Computed values

r2SCAN with HSE06 band edges run on alpha-Zn2V2O7 [C2/c], interstitial H finished: zero phonon line (hole capture at charge 0) = 2.73 eV, relaxation energy (hole capture at charge 0) = 0.70 eV, mean phonon energy (hole capture at charge 0) = 98 meV, emission peak if radiative (hole capture at charge 0) = 2.03 eV
r2SCAN meta-GGA run on intermetallic La8CuIn2 [No. 12] finished: interband ε2 (3 eV) = 9.9, interband ε2 (5 eV) = 4.6
r2SCAN meta-GGA run on (001)-oriented intermetallic Fe9BeAl17 surface [No. 107] finished: surface energy = 1.44 J/m2
r2SCAN meta-GGA run on intermetallic PdPt8Al2 [No. 12] finished: field gradient Vzz (Pd) = -1.49 ×10²¹ V/m², quadrupole coupling size (Pd) = 23.8 MHz, highest NQR line (Pd) = 6.67 MHz, field gradient Vzz (Al) = -1.32 ×10²¹ V/m², field gradient's asymmetry (Al) = 0.54
r2SCAN meta-GGA run on intermetallic Pd2Al13 [No. 2] finished: bulk modulus = 107 GPa
r2SCAN meta-GGA run on intermetallic Sc3Co2Ru [No. 123] finished: states at the Fermi level per eV per atom of its element (Sc 3d) = 0.36, states at the Fermi level per eV per atom of its element (Co 3d) = 0.24, states at the Fermi level per eV per atom of its element (Ru 4d) = 0.24
r2SCAN meta-GGA run on silver mercury indium sulfide (AgHg2InS4) [No. 121], uniaxial [001] strain of +1% (remark: without LO-TO splitting) finished: top optical phonon = 306 cm-1
PBEsol+DMFT run on calcium manganese antimonide (CaMnSb2) [No. 129], +3% biaxial strain in (001), no Poisson relaxation finished: calculated band gap = 0.00 eV
r2SCAN meta-GGA run on potassium europium tungsten oxide (KEuW2O8) [No. 15] finished: electrons per atom (filled shells, W 5d) = 3.1, band centre from the valence band top (filled shells, W 5d) = -3.99 eV, electrons per atom (filled shells, O 2p) = 4.8, band centre from the valence band top (filled shells, O 2p) = -2.25 eV
MACE-MPA-0 (machine-learned potential) run on titanium oxide (Ti5O2) [No. 15], (001)-oriented surface, 13.4 Å thick film finished: surface energy = 1.86 J/m2
HSE06 hybrid DFT run on calcium bismuth manganese oxide (Ca2BiMnO6) [No. 36] finished: calculated least direct gap = 3.12 eV, calculated band gap with spin-orbit coupling = 3.03 eV
r2SCAN+rVV10 run on monolayer MoTe2 on Re(0001) finished: unrelaxed work of separation = 1.33 J/m², spacing = 2.65 Å, work function of the contact = 5.18 eV, change of vacuum level on adding the sheet = -0.953 eV
r2SCAN meta-GGA run on sodium copper selenide (NaCuSe) [No. 194] finished: volume = 19.8 Å³/atom; vs lab value: NaCuSe (P4/nmm): volume 19.11 Å³/atom (diffraction)
r2SCAN meta-GGA run on CsV2O4(IO3)3 [Ima2] finished: field gradient Vzz (Cs) = 5.28 ×10²¹ V/m², field gradient's asymmetry (Cs) = 0.19, quadrupole coupling size (Cs) = 0.438 MHz, highest NQR line (Cs) = 0.094 MHz, field gradient Vzz (V) = 7.10 ×10²¹ V/m², field gradient's asymmetry (V) = 0.92
r2SCAN+rVV10 run on CsHoZnSe3 [Cmcm] finished: isochoric specific heat at 298 K = 0.241 J/(g K)
r2SCAN+rVV10 run on C14H12Cl2O2 [No. 2] finished: calculated band gap = 2.05 eV
r2SCAN meta-GGA run on barium yttrium gallium oxide (Ba2YGaO5) [No. 14] finished: mean Bader charge (Ba) = 1.55 e, mean Bader charge (Y) = 2.20 e, mean Bader charge (Ga) = 1.84 e, mean Bader charge (O) = -1.43 e
r2SCAN meta-GGA run on AuCu3-type Pd3Np finished: calculated band gap = 0.00 eV
HSE06 hybrid DFT run on β-Ga2O3 [No. 12], O_i-O_i pair finished: transition level above valence band (+2/0) = 1.33 eV, transition level below conduction band (+2/0) = 2.85 eV, transition level above valence band (0/-2) = 2.89 eV, transition level below conduction band (0/-2) = 1.29 eV
DFT (PBEsol) run on hafnium tantalum gallium silicide (Hf2Ta2GaSi) [No. 5] finished: volume = 17.2 Å³/atom
HSE06 hybrid DFT run on Cu2HgGeTe2S2 [Fmm2] finished: calculated least direct gap = 0.56 eV, calculated band gap with spin-orbit coupling = 0.38 eV, calculated least direct gap with spin-orbit coupling = 0.50 eV
r2SCAN+rVV10 run on Ga(010) on TiSi2(001) (C54 structure) finished: work of separation = 2.14 J/m², work of adhesion (at most twice the metal's surface energy) = 2.14 J/m², spacing = 1.96 Å
r2SCAN with spin–orbit coupling run on Al2CuAsSe2 [No. 119] (remark: The undoped crystal's own electrons and holes change the coefficient by 10 μV/K or more up to 10¹⁸ per cm³ at 900 K, and the second set's often at heavier doping and lower temperature too. Those values hang on the gap, and on giving electrons and holes the same relaxation time. r2SCAN usually makes a gap too narrow. HSE06 gives these bands a gap of 1.77 eV) finished: undoped Seebeck coefficient (600 K) = -597 μV/K, undoped Seebeck coefficient (900 K) = -410 μV/K
r2SCAN meta-GGA run on intermetallic CrIr3Rh2 [No. 38] finished: volume = 13.6 Å³/atom
r2SCAN with spin–orbit coupling run on sodium zinc phosphide (NaZnP) [No. 129], conduction-band electrons finished: Seebeck coefficient at 300 K (doping 1e+18 per cm³) = -410 μV/K, Seebeck coefficient at 300 K (doping 1e+19 per cm³) = -221 μV/K, Seebeck coefficient at 300 K (doping 1e+20 per cm³) = -73 μV/K
r2SCAN meta-GGA run on barium gallium silicide (Ba3Ga2Si4) [No. 12] finished: field gradient Vzz (Ga) = -0.70 ×10²¹ V/m², field gradient's asymmetry (Ga) = 0.96, quadrupole coupling size (Ga) = 2.90 MHz, highest NQR line (Ga) = 1.66 MHz
r2SCAN+rVV10 with HSE06 band edges run on ordered Ba0.5Ca0.5Te2 [No. 125], point defect Se_Te, in the growth limit that most favours this defect finished: formation energy with Fermi level in mid gap = 0.56 eV
r2SCAN+rVV10 run on yttrium silver selenide (YAgSe2) [No. 166] finished: energy above hull = 122 meV/atom, cohesive energy = 4.54 eV/atom, density = 4.91 g/cm³; vs lab value: YAgSe2 (orthorhombic, AgErSe2 type, P212121): density 5.79 g/cm³ (X-ray density)
MS2 run on intermetallic LiYPtSn [No. 216] finished: hole mass (harmonic mean over directions) = 0.255 m_e
r2SCAN+rVV10 run on AlAgGeTe4 [No. 82] finished: shear modulus = 18.0 GPa, Young's modulus = 45.9 GPa, Poisson ratio = 0.27, density = 5.51 g/cm³, hydrostatic bulk modulus = 33.8 GPa, universal anisotropy index = 0.98
r2SCAN meta-GGA run on La2ZnO4 [Pnma], neutral La vacancy, site 4c at 0.11 0.25 0.59, La-rich finished: unrelaxed formation energy = 15.42 eV, change of net moment = 1 μB
r2SCAN+rVV10 shifted to the HSE06 gap run on rubidium copper gallium bromide (RbCuGa2Br8) [No. 147] finished: refractive index at long wavelengths = 1.91, electronic permittivity = 3.63, refractive index at 589 nm = 1.96, birefringence at long wavelengths = 0.018, birefringence at 589 nm = 0.022, Abbe number = 22